According to r2SCAN with HSE06 band edges, a vacancy on the S sublattice (V_S) in Ag2HgGeSeS3 (Cm, no. 8) (4b lattice site, (x, y, z) = (0.37, 0.28, 0.25), growth limit where this defect forms most easily) (remark: further charges may be stable) has a formation energy with Fermi level at valence band top (charge +2) of 0.13 eV, a formation energy with Fermi level at valence band top (charge +1) of 1.00 eV and a formation energy with Fermi level at valence band top (charge 0) of 1.16 eV.

At the r²SCAN level, Y6AsP3S2 (C2/m, no. 12) shows a field gradient Vzz (As) of 1.52 ×10²¹ V/m², a field gradient's asymmetry (As) of 0.09, a quadrupole coupling size (As) of 11.5 MHz, a highest NQR line (As) of 5.73 MHz, a field gradient Vzz (S) of 0.49 ×10²¹ V/m² and a field gradient's asymmetry (S) of 0.40.

According to r2SCAN+rVV10, with independent particles, Dy4Ni2Hg5 (P2/m) has a film's extinction coefficient k at 365 nm of 2.22 and a film's refractive index n at 365 nm of 2.09.

According to r2SCAN+rVV10 with HSE06 band edges, Mo0.25W0.75Te2 on Bi2Se3 (remark: unreliable, as it has next to no gap; this method failed a lab check: barrier for holes) has a hole barrier from the lower sheet into the upper of -1.397 eV.

At the r2SCAN+U shifted to the HSE06 gap level, Zr15VO32 (P1, no. 1) shows an onset of direct absorption at 1 per μm of 3.37 eV, a calculated onset above band gap of 0.04 eV, an onset of direct absorption at 10 per μm of 6.20 eV, a direct absorption at 589 nm of 0.00 per μm and an efficiency of an ideal solar cell 0.5 μm thick by direct absorption of 0.6 %.

At the r²SCAN level, Rb2PaW3O12 (R-3m, no. 166) shows a formation energy of -2.61 eV/atom.

At the r2SCAN+rVV10 level, NiPS4 (P-1, no. 2) shows an elastic constant (C44) of 30.8 GPa, an elastic constant (C55) of 9.6 GPa, an elastic constant (C66) of 11.4 GPa, an elastic constant (C14) of 6.0 GPa, an elastic constant (C15) of -1.4 GPa and an elastic constant (C16) of -3.3 GPa.

At the r²SCAN level, ZnHfN2 (Pna21) shows a volume of 13.4 Å³/atom.

At the r²SCAN level, Ti4TaB6 (Cmmm, no. 65) shows an absorption of a small sphere in water (400 to 700 nm) of 13 μm²/μm³ and an absorption of a small sphere in water (700 to 1350 nm) of 5.3 μm²/μm³.

According to r²SCAN, Ni2B (I4/mcm) has a density of 8.32 g/cm³, an energy above competing phases of -20 meV/atom, a cohesive energy of 5.45 eV/atom and a states at Fermi level of 0.57 per eV per atom. In the lab, it shows a density of 7.9 g/cm³ (298 K).

According to HSE06, CdZn4Se5 (R3m, no. 160) has a calculated smallest direct gap of 1.891 eV. As measured, Cd0.2Zn0.8Se (alloy, zincblende, F-43m) has a band gap of 2.37 eV (film, 300 K, spectroscopic ellipsometry).

According to r2SCAN+U, Na2SrV3O9 (P2_1/c, no. 14) has a distance to the next valence band of its spin of 0.00 eV.

According to r2SCAN+rVV10, amorphous Al38Nb30Mg18Hf14 oxide (remark: a learned potential made the glass) has a Cahill-Pohl minimum thermal conductivity at 300 K of 1.1 W/(m K), a Cahill-Pohl minimum thermal conductivity at high temperature of 1.2 W/(m K), a longitudinal speed of sound of 5.73 km/s and a transverse speed of sound of 3.08 km/s.

According to Boltzmann equation in PET-MAD, on a structure that the potential relaxed and DFT didn't, AuSbTe (C2/c, no. 15) (temperature: 300) has a share of the lattice thermal conductivity that is tunnelling between modes at 300 K by the Boltzmann equation in a learned potential of 5.02 %, a share of the heat-carrying phonons' scattering that is by four-phonon collisions at 300 K by the Boltzmann equation in a learned potential of 16.0 %, a free path beyond which half of the heat is carried at 300 K by the Boltzmann equation in a learned potential of 22.4 nm, a lattice thermal conductivity along a at 300 K by the Boltzmann equation in a learned potential of 1.70 W/(m K), a lattice thermal conductivity along b at 300 K by the Boltzmann equation in a learned potential of 0.65 W/(m K) and a lattice thermal conductivity along c at 300 K by the Boltzmann equation in a learned potential of 1.84 W/(m K).

At the rev-vdW-DF2 level, CsScTe2 (P63/mmc) shows a calculated band gap of 0.81 eV.

According to r²SCAN, Tm5(BO3)2F9 (C2/c, no. 15) (remark: 4f levels left out) has a gap slope with pressure of 63.9 meV/GPa, a calculated gap slope with log volume of -8.63 eV, a calculated least direct gap slope with log volume of -8.63 eV and a hydrostatic bulk modulus of 135 GPa.